Q: What does r2SCAN+rVV10 give for KSb$_3$S$_5$ (space group P2$_1$/c, no. 14)?
A: The modulus of rigidity is 11 GPa and the Young's modulus (Y) is 28 GPa.

Task: estimate the r2SCAN result for MnZr$_2$TiS$_6$ (space group R3, no. 146).
Answer: modulus of rigidity 36.3 GPa, Young's modulus (Y) 94.9 GPa, Poisson ratio 0.31, volumetric mass density 3.91 g cm⁻³, inverse volume compressibility 81.4 GPa and Ranganathan–Ostoja-Starzewski anisotropy index 0.22

Task: estimate the r2SCAN result for potassium disilicate (space group Cc, no. 9).
Answer: modulus of rigidity 30.5 GPa, Young's modulus (Y) 73.4 GPa, Poisson ratio 0.20, volumetric mass density 2.58 g cm⁻³, inverse volume compressibility 38.2 GPa and Ranganathan–Ostoja-Starzewski anisotropy index 0.59
When K2Si2O5 (amorphous) is measured, the shear modulus is 18 GPa and the Young's modulus is 48.9 GPa. When K2Si2O5 (phase not stated) is measured, the density is 2.5 g/cm³.

Task: estimate the r2SCAN result for LiPbPO$_4$ (space group Pna2$_1$, no. 33).
Answer: modulus of rigidity 30.6 GPa, Young's modulus (Y) 76.3 GPa, Poisson ratio 0.25, volumetric mass density 5.57 g cm⁻³, inverse volume compressibility 49.4 GPa and Ranganathan–Ostoja-Starzewski anisotropy index 0.27

Task: estimate the r2SCAN result for Y$_2$PtAl$_6$Ge$_4$ (space group R$\bar{3}$m, no. 166).
Answer: modulus of rigidity 53.7 GPa, Young's modulus (Y) 134 GPa, Poisson ratio 0.25, volumetric mass density 5.29 g cm⁻³, inverse volume compressibility 88.5 GPa and Ranganathan–Ostoja-Starzewski anisotropy index 0.20

Q: What does r2SCAN give for BaNi$_2$AsP (space group I4mm, no. 107)?
A: The modulus of rigidity is 35.4 GPa, the Young's modulus (Y) is 91.8 GPa, the Poisson ratio is 0.30, the volumetric mass density is 6.24 g cm⁻³, the inverse volume compressibility is 75.8 GPa and the Ranganathan–Ostoja-Starzewski anisotropy index is 1.1.

Q: What does r2SCAN give for Zr$_2$Cu$_2$In (space group P4$_2$/mnm, no. 136)?
A: The modulus of rigidity is 64.6 GPa, the Young's modulus (Y) is 165 GPa, the Poisson ratio is 0.28, the volumetric mass density is 7.90 g cm⁻³, the inverse volume compressibility is 123 GPa and the Ranganathan–Ostoja-Starzewski anisotropy index is 0.17.

Q: What does r2SCAN give for TlLaO$_2$ (space group R$\bar{3}$m, no. 166)?
A: The modulus of rigidity is 32 GPa and the Young's modulus (Y) is 85 GPa.

Q: What does r2SCAN give for CuPtTe$_2$ (space group P$\bar{3}$m1, no. 164)?
A: The modulus of rigidity is 24 GPa and the Young's modulus (Y) is 66.6 GPa.

Q: What does r2SCAN give for La$_2$Cu (space group I4/mmm, no. 139)?
A: The modulus of rigidity is 20.4 GPa, the Young's modulus (Y) is 52.4 GPa, the Poisson ratio is 0.28, the volumetric mass density is 6.52 g cm⁻³, the inverse volume compressibility is 40.1 GPa and the Ranganathan–Ostoja-Starzewski anisotropy index is 0.17.

Q: What does r2SCAN give for VFe$_4$Rh (space group Cmmm, no. 65)?
A: The modulus of rigidity is 86.8 GPa, the Young's modulus (Y) is 223 GPa, the Poisson ratio is 0.29, the volumetric mass density is 8.28 g cm⁻³, the inverse volume compressibility is 173 GPa and the Ranganathan–Ostoja-Starzewski anisotropy index is 0.60.

Task: estimate the r2SCAN result for spinel zinc gallate.
Answer: modulus of rigidity 87 GPa and Young's modulus (Y) 228 GPa
Experiment gives it a Young's modulus of 227 GPa (polycrystal).